First-principles data

According to perturbation theory (r2SCAN), LiI (P63mc) has an AMSET input high-frequency relative permittivity of 3.1. At the r2SCAN+rVV10 level, FeTaTe3 (P21/m) (remark: without scattering by spins) shows an a-axis lattice thermal conductivity at 300 K (r2SCAN, phonon BTE) of 1.58 W/(m K), a phonon thermal conductivity along b at 300 K from r²SCAN Boltzmann transport calculations of 7.48 W/(m K), a lattice thermal conductivity κ_L in the c direction at 300 K from the phonon BTE with the r2SCAN functional of 4.66 W/(m K), a directionally averaged lattice thermal conductivity κ_l at 300 K for a monoisotopic composition (Peierls–Boltzmann equation, r2SCAN) of 4.44 W/(m K) and a max. principal κ_L (300 K, BTE, r2SCAN) of 7.48 W/(m K). At the r²SCAN level, Sc3Au2Zn (P-3m1, No. 164) shows a spectral reflectance R(λ) at 450 nm of 35 %, a spectral reflectance R(λ) at 550 nm of 37 %, a spectral reflectance R(λ) at 633 nm of 43 % and a spectral reflectance R(λ) at 650 nm of 44 %. At the rVV10 level, ordered Hf0.75Zr0.25Se2 (P-3m1, No. 164) (pressurized to 4 GPa) shows a softest optical mode frequency at q = 0 (negative if unstable) of 22.82 1/cm. In experiments on unstrained SiC (P3m1), the volume is 10.33 Å³/atom (diffraction). At the GGA-PBEsol level, 15R-carborundum (+0.8% (11-20) biaxial strain) shows a volume of 10.5 Å^3/atom. At the r²SCAN level, Ca2Pd6Sn (P-3m1, No. 164) shows an imaginary dielectric function ε_2 (interband only) at 0.5 eV of 43, an imaginary dielectric function ε_2 (interband only) at 0.75 eV of 56, an imaginary dielectric function ε_2 (interband only) at 1 eV of 30, an imaginary dielectric function ε_2 (interband only) at 1.25 eV of 19, an imaginary dielectric function ε_2 (interband only) at 1.5 eV of 18 and an imaginary dielectric function ε_2 (interband only) at 2 eV of 16. According to r²SCAN, EuPdAl4Si2 (P4/mmm, No. 123) has a theoretical band gap E_g of 0.00 eV. At the r²SCAN level, sodium tetrathioarsenate (I-43m, No. 217) shows an energy above the hull (EAH) of 0.0 meV atom⁻¹, an E_coh per atom of 3.16 eV/atom and a D_calc of 2.59 g/cc. According to r²SCAN, LaYPd5Ga2 (P4/mmm) has an electric field gradient V_zz at Ga of 0.43 ×10²¹ V/m², a Ga quadrupolar asymmetry parameter η_Q of 0.00, an abs(C_Q) for Ga of 1.79 MHz and a position of the highest-frequency peak in the gallium NQR spectrum of 0.893 MHz. At the r²SCAN level, Cu8Mg3O16 (P-4, No. 81) shows a volume of 10.2 Å^3/atom. According to r2SCAN+U+rVV10, C10H22MnN4O16P4 (P-1, No. 2) has an electric field gradient V_zz at Mn of 2.96 ×10²¹ V/m², a Mn quadrupolar asymmetry parameter η_Q of 0.91, an abs(C_Q) for Mn of 23.6 MHz and a position of the highest-frequency peak in the manganese NQR spectrum of 6.34 MHz. At the r2SCAN+SOC level, Ni9Pt2Sb (P4/mmm, No. 123) shows an orbital moment μ_L of Pt for spins parallel to the c axis of 0.091 μ_B.